Calculated properties

argutite (germanium dioxide)
functional: DFT-r2SCAN
r2SCAN phonon thermal conductivity in the a direction at 300 K from Boltzmann transport theory: 39.01 W/mK
BTE-calculated b-direction phonon thermal conductivity κph at 300 K in r2SCAN: 39.01 W/mK
phonon thermal conductivity along the c axis at 300 K from r2SCAN Boltzmann transport calculations: 62.27 W/mK
MFP below which phonons contribute 50% of κ_lat at 300 K (r²SCAN, BTE): 61.9 nm
directionally averaged lattice thermal conductivity κl at 300 K for a monoisotopic composition (Peierls–Boltzmann equation, r2SCAN): 49.35 W/mK
proportion of heat-carrying phonon scattering due to four-phonon interactions in an r2SCAN BTE calculation at 300 K: 2.4 %
measured: GeO2 (P42/mnm): thermal conductivity = 52.9 W/(m K) (film, 1100 nm, along c, 300 K, time-domain thermoreflectance)

LaSbSiO6 in P-31c
functional: DFT-r2SCAN
r2SCAN phonon thermal conductivity in the a direction at 300 K from Boltzmann transport theory: 8.97 W/mK
BTE-calculated b-direction phonon thermal conductivity κph at 300 K in r2SCAN: 8.97 W/mK
phonon thermal conductivity along the c axis at 300 K from r2SCAN Boltzmann transport calculations: 6.32 W/mK
MFP below which phonons contribute 50% of κ_lat at 300 K (r²SCAN, BTE): 23.7 nm
directionally averaged lattice thermal conductivity κl at 300 K for a monoisotopic composition (Peierls–Boltzmann equation, r2SCAN): 8.11 W/mK
proportion of heat-carrying phonon scattering due to four-phonon interactions in an r2SCAN BTE calculation at 300 K: 3.4 %

Ca2GeO4 in Pnma
functional: DFT-r2SCAN
r2SCAN phonon thermal conductivity in the a direction at 300 K from Boltzmann transport theory: 5.14 W/mK
BTE-calculated b-direction phonon thermal conductivity κph at 300 K in r2SCAN: 7.97 W/mK
phonon thermal conductivity along the c axis at 300 K from r2SCAN Boltzmann transport calculations: 8.07 W/mK
MFP below which phonons contribute 50% of κ_lat at 300 K (r²SCAN, BTE): 48.4 nm
directionally averaged lattice thermal conductivity κl at 300 K for a monoisotopic composition (Peierls–Boltzmann equation, r2SCAN): 7.18 W/mK
proportion of heat-carrying phonon scattering due to four-phonon interactions in an r2SCAN BTE calculation at 300 K: 3.2 %
measured: Ca2GeO4 (cunyite, Pnma): thermal conductivity = 0.03 W/(cm K) (298 K, Cr4+-doped laser crystal)

Cd2SiS4 in I-42m, tetragonal
functional: r2SCAN+rVV10
r2SCAN phonon thermal conductivity in the a direction at 300 K from Boltzmann transport theory: 3.29 W/mK
BTE-calculated b-direction phonon thermal conductivity κph at 300 K in r2SCAN: 3.29 W/mK
phonon thermal conductivity along the c axis at 300 K from r2SCAN Boltzmann transport calculations: 4.80 W/mK
MFP below which phonons contribute 50% of κ_lat at 300 K (r²SCAN, BTE): 108.1 nm
directionally averaged lattice thermal conductivity κl at 300 K for a monoisotopic composition (Peierls–Boltzmann equation, r2SCAN): 3.84 W/mK
proportion of heat-carrying phonon scattering due to four-phonon interactions in an r2SCAN BTE calculation at 300 K: 19.3 %

Na2CuAs in Cmcm, orthorhombic
functional: r2SCAN+rVV10
r2SCAN phonon thermal conductivity in the a direction at 300 K from Boltzmann transport theory: 1.98 W/mK
BTE-calculated b-direction phonon thermal conductivity κph at 300 K in r2SCAN: 2.08 W/mK
phonon thermal conductivity along the c axis at 300 K from r2SCAN Boltzmann transport calculations: 3.05 W/mK
MFP below which phonons contribute 50% of κ_lat at 300 K (r²SCAN, BTE): 13.1 nm
directionally averaged lattice thermal conductivity κl at 300 K for a monoisotopic composition (Peierls–Boltzmann equation, r2SCAN): 2.38 W/mK
proportion of heat-carrying phonon scattering due to four-phonon interactions in an r2SCAN BTE calculation at 300 K: 9.7 %